Formula, Space group, Case, Theory, Remark, Result, lab value
MnNi5, Cmmm, -, DFT (PBEsol), without LO-TO splitting, top zone-centre optical mode 292 cm⁻¹, -
K2VI4Br2, C2/m, -, r2SCAN+U+rVV10, -, electron effective mass for density of states calculations 4.4 m_e; electron effective density of states (Nc) at 300 K 2.3e+20 per cm³; energy of the next same-spin conduction band above the lowest conduction band 0.00 eV; energy distance to the bottom of the conduction band of opposite spin 1.05 eV; effective hole mass 0.94 m_e; mh* (DOS) 1.3 m_e, -
amorphous Si0.8Ti0.2O2 on 4H-SiC, -, -, dielectric-dependent PBE0, a learned potential made the glass, computed forbidden gap width of the dielectric 7.758 eV, -
SrAgSe2O6, C2/c, -, r2SCAN meta-GGA, -, MFA critical temperature Tc 59 K; Curie–Weiss θ -60 K, -
AuTiZr2, Ama2, -, r2SCAN meta-GGA, -, Zr 4d PDOS per atom integrated over occupied states 3.2; Zr 4d-band center vs. EF (occupied states) -1.49 eV; Ti 3d PDOS per atom integrated over occupied states 2.8; Ti 3d-band center vs. EF (occupied states) -1.01 eV; Au 5d PDOS per atom integrated over occupied states 9.4; Au 5d-band center vs. EF (occupied states) -5.23 eV, -
NbLaBa2O6, C2/m, "N replacing O, on the 8j site with fractional coordinates 0.04, 0.27, 0.32", DD-RSH-CAM, further charges may be stable, charge-state transition level (3+/2+) referenced to the VBM 2.44 eV; charge-state transition level (3+/2+) under the CBM 3.30 eV; charge-state transition level (2+/+) referenced to the VBM 2.73 eV; charge-state transition level (2+/+) under the CBM 3.01 eV; charge-state transition level (+/-) referenced to the VBM 2.85 eV; charge-state transition level (+/-) under the CBM 2.89 eV, -
L21 SnPd2Yb, -, -, r2SCAN meta-GGA, -, interband imaginary permittivity ε″ at 0.5 eV 51; interband imaginary permittivity ε″ at 0.75 eV 29; interband imaginary permittivity ε″ at 1 eV 14; interband imaginary permittivity ε″ at 1.25 eV 11; interband imaginary permittivity ε″ at 1.5 eV 14; interband imaginary permittivity ε″ at 2 eV 13, -
Sn2K2S3, I2_13, -, r2SCAN+rVV10 shifted to the HSE06 gap, -, "static index of refraction (electronic only) 2.48; clamped-ion dielectric permittivity ε(∞) 6.17; RI at 589 nm 2.91; E_onset (direct absorption, α = 1/μm) 1.61 eV; computed E_onset − Eg 0.07 eV; E_onset (direct absorption, α = 10/μm) 2.05 eV", -
C2H5N3OS, P21/c, -, r2SCAN+rVV10, -, electron effective mass for density of states calculations 5.3 m_e; electron effective density of states (Nc) at 300 K 3e+20 per cm³; energy of the next conduction band above the lowest one 0.01 eV; effective hole mass 9.6 m_e; mh* (DOS) 13 m_e; effective density of states for holes at T = 300 K 1.1e+21 per cm³, -
Hg2P3Cl, C2/c, "F replacing Cl, at the defect's most favorable μ limit", r2SCAN with HSE06 band edges, -, E_form (EF at midgap) 0.69 eV, -
Pt5LuSi, P4/mmm, (1 1 1) surface, r2SCAN meta-GGA, -, electron work function 4.76 eV, -
spessartine garnet Al2Mn3Si3O12, -, -, vdW-DF-cx, -, orientation-averaged shear modulus G 84.5 GPa; E (polycrystalline average) 217 GPa; isotropic Poisson ratio ν 0.284; elastic modulus C11 286 GPa; elastic modulus C12 108 GPa; elastic modulus C13 108 GPa, "shear modulus 96.3 GPa (Brillouin scattering), Poisson's ratio 0.274 (garnet, single crystal, 298 K, Hill average of single-crystal constants, resonance), C11 309.5 GPa (spessartite, garnet, single crystal, 298 K, 95 mol% spessartite), C12 114 GPa (295 K, Brillouin scattering)"
alpha-triphosphorus pentanitride, C2/c, "(1 0 0) surface, terminated by PN2 over PN, PN2 and N", r2SCAN meta-GGA, -, E_surf 0.91 J/m2, -
CuMg3Y4, P4/mmm, -, r2SCAN meta-GGA, "metallic, and in good metals electrons carry most of the heat", K/G 1.86; longitudinal wave speed cL 4.59 km s⁻¹; sound velocity vT (shear mode) 2.57 km s⁻¹; average acoustic velocity 2.86 km s⁻¹; Debye temperature 288 K; minimum lattice contribution to the thermal conductivity 0.62 W/(m K), -
Sm2Ru3Ge5, Ibam, -, r2SCAN meta-GGA, -, R(450 nm) 42 %; R(550 nm) 45 %; R(633 nm) 44 %; R(650 nm) 44 %, -
digallium pentatelluride, I4/m, -, r2SCAN+rVV10, -, E_f -0.29 eV atom⁻¹, -
ordered Mg0.5Hg0.5O, R-3m, "In replacing Mg, 1 in every 13 substituted", HSE06 hybrid DFT, doubtful, substitution energy 3.02 eV, -
Zr3SrO4F6, Fm-3m, temp. 300 K, r2SCAN meta-GGA, -, third- to second-order force ratio F3/F2 in percent at classical thermal displacements 13; 4ph percentage of the scattering rate of heat-carrying modes 9; tunnelling contribution as a percentage of thermal conductivity 17, -
CeAsO4F, Pnma, holes, HSE06 + spin-orbit coupling, -, max. power factor/τ (T = 300 K) 6.0 ×10¹⁰ W/(m K² s); max. power factor/τ (T = 600 K) 11 ×10¹⁰ W/(m K² s); max. power factor/τ (T = 900 K) 13 ×10¹⁰ W/(m K² s), -
Mo3NbS7Se, P3m1, -, PBEsol+DMFT, -, largest local d moment surviving at long times in the paramagnet 0.223 Bohr magnetons; maximum equal-time d-shell moment 1.742 Bohr magnetons; quasiparticle mass enhancement 1.129, -
AlRuCe, Pnma, -, r2SCAN meta-GGA, -, density of states at the Fermi level 0.88 per eV per atom, -
Ag4CuPd5, P4/mmm, -, PET-OMat-S (machine-learned potential), -, "elastic modulus C44 62.24 GPa; VRH Poisson's ratio 0.368; polycrystalline longitudinal sound velocity 4.032 km s⁻¹; speed of sound (shear waves, polycrystal) 1.845 km s⁻¹; elastic Debye temperature θD 246.1 K", -
SnRu4Sc3, Im-3m, "gap: HSE06, wavelength: 365, period: 100, width: 30, height: 150", "r2SCAN, with independent particles", -, n_film(365 nm) 3.93; imaginary part of the film's refractive index at 365 nm 2.45, -
wolframite-type manganese molybdate, -, -, HSE06 hybrid DFT, without scattering by spins, "κL along a at 300 K (HSE06, BTE) 3.03 W/(m K); HSE06 phonon thermal conductivity in the b direction at 300 K from Boltzmann transport theory 1.56 W/(m K); lattice thermal conductivity along the c axis at 300 K (BTE, HSE06) 4.71 W/(m K); Tr(κL)/3 of the isotope-pure crystal at 300 K from the phonon Boltzmann equation with HSE06 3.11 W/(m K); phonon thermal conductivity in the direction of highest conductivity at 300 K from HSE06 Boltzmann transport calculations 4.76 W/(m K)", -
Co2Pd2GaAs, Amm2, -, r2SCAN meta-GGA, -, maximum atomic magnetic moment μ_max 1.69 Bohr magnetons; magnetization 0.00 T; spin polarization ratio at the Fermi energy (absolute value) 0.00 %; magnetic energy difference ΔE = E_other − EFM (lowest-energy other order) -38 meV per magnetic atom, -
body-centered cubic Ta (110)/monoclinic MgWO4 (010), -, -, r2SCAN+rVV10, this method failed a lab check: work of separation, ideal work of separation 1.68 J/m2, -
Ti3AlC4, Pm-3m, dilute O solute on C's site, r2SCAN meta-GGA, with a chemical potential of 0.0 eV for the replaced atom, solution enthalpy referenced to the pure solute element -6.49 eV, -
Sc7CoI12, R-3, -, r2SCAN+rVV10, -, shear elastic modulus 16.2 GPa; Young's modulus 39.3 GPa; ν 0.22; D_calc 4.87 g/cm³; bulk modulus −V(∂P/∂V) 23.0 GPa; universal elastic anisotropy index 0.25, -
PdCuRbS5, P2_1/m, -, r2SCAN meta-GGA, -, computed band gap Eg 1.28 eV, -
C5H6N4O3, P2_1/c, -, r2SCAN+rVV10, -, atomic volume 8.5 Å³/atom, "volume 8.87 Å³/atom (120 K, diffraction)"
V5MnCoN7, P3m1, neutral vacant N site, r2SCAN meta-GGA, -, total magnetic moment change ΔM upon vacancy formation 1.48 Bohr magnetons, -
In2Rh2Ca, P4/mbm, -, r2SCAN meta-GGA, -, small-sphere absorption in water over the 400–700 nm range 18 μm²/μm³; small-sphere absorption in water over the 700–1350 nm range 6.1 μm²/μm³, -